First-principles data

RhNi5Cu6 (P2/m), (001) surface, 18.4 Å film by DFT-HSE06 => calculated band gap E_g 0.00 eV
Ga1 N1 Sn1 Y4 (No. 63) by DFT-r2SCAN => calculated band gap E_g 0.00 eV
Sn3Pb3Si2 (P3m1) by r2SCAN+SOC => calculated band gap E_g 0.00 eV
TeO3 (R-3c), +1.6% biaxial strain in the (10-10) plane, other dimensions held by HSE03 => calculated band gap E_g 2.39 eV [measured: unstrained TeO3 (VF3-type rhombohedral (phase I, beta-TeO3), R-3c): band gap 3.25 eV (powder)]
AlTe (aluminum monotelluride) (No. 12) by DFT-HSE06 => calculated band gap E_g 2.15 eV
As3 La2 Pd4 Sb1 (No. 115) by DFT-HSE06 => calculated band gap E_g 0.00 eV
Sr₂GeO₄ (strontium orthogermanate) (No. 139), +1% biaxial strain in the (001) plane by RS-DDH => calculated band gap E_g 5.36 eV
Cr1 O8 P2 Sn1 (No. 11) by r2SCAN+U => calculated band gap E_g 0.62 eV
Ti₀.₅V₀.₅O₂ (No. 51), random mixed crystal by DFT-HSE06 (remark: The cell didn't keep the structure that is given, since the atoms of one kind of site moved 0.16 Å together, so its values are those of a distorted form) => calculated band gap E_g 2.03 eV
BaC₂ (barium acetylide) (No. 15) by DFT-PBEsol => calculated band gap E_g 2.03 eV
Al1 Ga1 S3 (No. 159) by DFT-HSE06 => calculated band gap E_g 3.22 eV
Ag3 Au2 Rb1 (No. 191) by DFT-r2SCAN => calculated band gap E_g 0.00 eV
Fe4 Ga1 O12 Y3 (No. 122) by DFT-HSE06 => calculated band gap E_g 3.66 eV
CuNbO3 (P-1) by DFT-HSE06 => calculated band gap E_g 2.34 eV [measured: CuNbO3 (C2/m): band gap 2.0 eV (approximate value)]
defect chalcopyrite magnesium gallium selenide by DD-r2SCANH => calculated band gap E_g 3.41 eV [measured: band gap 2.96 eV (defect chalcopyrite-like, tetragonal, powder, 300 K, UV-Vis-NIR diffuse reflectance)]
ZnCN3H6I3 (P1) by DFT-HSE06 => calculated band gap E_g 3.69 eV
KSb5S8 (Pc), on the r2SCAN+rVV10 structure by HISS => calculated band gap E_g 2.47 eV [measured: optical gap 1.82 eV (crystalline)]
Bi2 Pb1 Po4 (No. 166), two-dimensional structure, 2 layers by DFT-HSE06 => calculated band gap E_g 0.52 eV
Fe2 Ga1 Ti3 (No. 123) by vdW-DF-cx => calculated band gap E_g 0.00 eV
La2Fe5C4 (Fmmm) by DFT-HSE06 => calculated band gap E_g 0.00 eV
Ba1 Ca1 O6 Ti2 (No. 25), -2.4% biaxial strain in the (100) plane by evGW@r2SCAN => calculated band gap E_g 4.52 eV
CdI2-type vanadium dichloride (No. 164) by r2SCANh => calculated band gap E_g 3.88 eV
CsK2ScCl6 (R3) by DFT-HSE06 => calculated band gap E_g 5.84 eV
P6 Sr3 Th2 Zr1 (No. 12) by DFT-HSE06 => calculated band gap E_g 0.50 eV